Task: estimate the r2SCAN+rVV10 result for K2MnP2S6 in #14.
Answer: average frequency weighted by the K partial VDOS 91 cm⁻¹, average frequency weighted by the Mn partial VDOS 130 cm⁻¹, average frequency weighted by the P partial VDOS 416 cm⁻¹ and average frequency weighted by the S partial VDOS 228 cm⁻¹

Task: estimate the HSE06 hybrid DFT result for SrMgUO5 in #15.
Answer: calculated minimum vertical gap between the valence and conduction bands 4.04 eV, calculated SOC-corrected band gap 3.70 eV and calculated direct gap Eg,dir with spin-orbit coupling included 3.70 eV

Task: estimate the r2SCAN meta-GGA result for ZrPd3Au3 in P63/m.
Answer: volume-normalized absorption cross section of a small nanosphere in water (400–700 nm) 14 μm²/μm³ and volume-normalized absorption cross section of a small nanosphere in water (700–1350 nm) 4.3 μm²/μm³

Q: What does r2SCAN meta-GGA give for Zn8S5Se2Te in #156 ((0001) plane strained biaxially by +1.5%)?
A: The unit cell dimension a is 3.981 angstrom, the lattice constant c is 25.45 angstrom, the ρ is 4.606 g/cc, the average nearest-neighbour interatomic distance is 2.377 angstrom, the distance from sulfur to the closest atom in its first coordination shell is 2.332 angstrom and the maximum distance from S to its first-shell neighbors is 2.401 angstrom.

Task: estimate the r2SCAN meta-GGA result for the (11-20) surface plane of HgGa4Sb4Te in #160 (6.5 Å slab).
Answer: surface electron affinity (EA) 4.5 eV

Q: What does r2SCAN meta-GGA give for Ca3HfSi2O9 in #14?
A: The electric field gradient (EFG) Vzz at hafnium nuclei is 25.6 ×10²¹ V/m², the hafnium electric field gradient (EFG) asymmetry parameter is 0.49, the Hf quadrupolar coupling constant CQ (absolute value) is 2084 MHz and the highest-frequency Hf NQR line is 435 MHz.

Task: estimate the r2SCAN+D3(BJ) result for a sheet of Sc2Se3 in R-3m (3 layers).
Answer: cleavage energy 0.3 J m-2

Task: estimate the r2SCAN meta-GGA result for HfTa4N3 in #166 (partner: GaN(10-10)).
Answer: work of adhesion to the (10−10) face of GaN calculated with the r²SCAN meta-GGA 2.55 J m-2, r2SCAN adhesion-to-cohesion ratio on the (10−10) surface of GaN 0.49 and GaN(10−10) interface energy σ_int from r2SCAN DFT 1.92 J m-2

Task: estimate the HSE06 hybrid DFT result for an I-on-Te substitution (site 1 of 2) in Cd2Zn2SeTe3 in #5 (1/12 substitution) (remark: doubtful: it includes the strain energy of another functional's geometry).
Answer: ΔE_sub 1.3 eV

As measured, LaVI5O16 (P21/c) has a volume of 15.52 Å³/atom (293 K, diffraction).
Q: What does PBE0 give for LaVI5O16 in #14?
A: The mean atomic volume is 16 Å3/atom.

Q: What does r2SCAN+rVV10 give for KGaBr3 in #11?
A: The E above hull is 31 meV/atom, the cohesive energy of the solid is 3.01 eV/atom and the ρ is 3.18 g/cc.

Task: estimate the r2SCAN meta-GGA result for Cu3GeS4 in I-42m.
Answer: ρ 4.53 g/cc, formation energy ΔEcp relative to the most competing phases -17 meV/atom, cohesive energy of the solid 3.85 eV/atom and D(EF) 0.59 per eV per atom

Task: estimate the r2SCAN meta-GGA result for Zr2VIr3 in #194.
Answer: unscreened free-carrier plasma energy ħω_p 3.11 eV, unscreened plasma energy (minimum over polarisation directions) 2.50 eV, energy of the lowest plasmon mode 16.34 eV, percentage of solar radiation absorbed by an opaque slab 39 %, visible transmittance T_vis at a film thickness of 10 nm 14 % and width of the energy range where the principal components of Re ε differ in sign 0.00 eV

Q: What does r2SCAN meta-GGA give for Li2AgHgF6 in P1?
A: The mean atomic volume is 13 Å3/atom.

Task: estimate the r2SCAN meta-GGA result for Ca4AgIn in #11.
Answer: mean atomic volume 31 Å3/atom

Task: estimate the r2SCAN meta-GGA result for spinel ZnIn2O4 in Fd-3m.
Answer: CBM effective mass 0.22 m_e

Task: estimate the r2SCAN+U+rVV10 result for W2O3I4 in #10.
Answer: calculated Eg (monolayer) 0.00 eV

Q: What does r2SCAN meta-GGA give for Hf2MoPt in Fm-3m?
A: The formation energy from the elements is -0.7 eV/atom.

Task: estimate the r2SCAN+rVV10 result for RbBa4P3O in #140.
Answer: me* (DOS) 4.7 m_e, Nc at 300 K 2.6e+20 per cm³, splitting between the lowest and second-lowest conduction bands 0.00 eV, hole mass 0.78 m_e, mdh* 1.3 m_e and effective density of states in the valence band at 300 K 3.6e+19 per cm³

Task: estimate the r2SCAN+U result for KMnScF6 in P-31c.
Answer: valence-band hole effective mass within the ab plane 26 m_e

Q: What does HSE06 hybrid DFT give for ZnMn3N2 in P63/mmc?
A: The calculated band gap is 0.0 eV.

Task: estimate the SevenNet-0 (machine-learned potential) result for hcp Au in P63/mmc.
Answer: lowest q = 0 optical phonon frequency ν_opt (minus sign if imaginary) 34.68 cm⁻¹

Task: estimate the DFT (PBEsol) result for PdIn in P6/mmm.
Answer: ρλ product along [001] 6.762 10⁻¹⁶ Ω m²

Q: What does r2SCAN+rVV10 give for Cs3Er2I9 in #194?
A: The average Bader volume per Cs atom is 42.6 Å3, the average Bader volume per Er atom is 16.1 Å3 and the average Bader volume per I atom is 51.9 Å3.